The first ionisation energy of cadmium is 868 kJ/mol. The first ionisation energy of the beryllium atom is 900 kJ/mol. The element molybdenum has a first ionisation energy of 684 kJ/mol. What is the first ionisation energy of carbon? It is 1086 kJ/mol.